rock-salt BaS; MS2; E_form: -2.31 eV atom⁻¹ [experiment: formation enthalpy -460 kJ/mol (298 K, tabulated standard enthalpy)]
MoPt2TeSe5 in Cm; optPBE-vdW; E_form: -0.29 eV atom⁻¹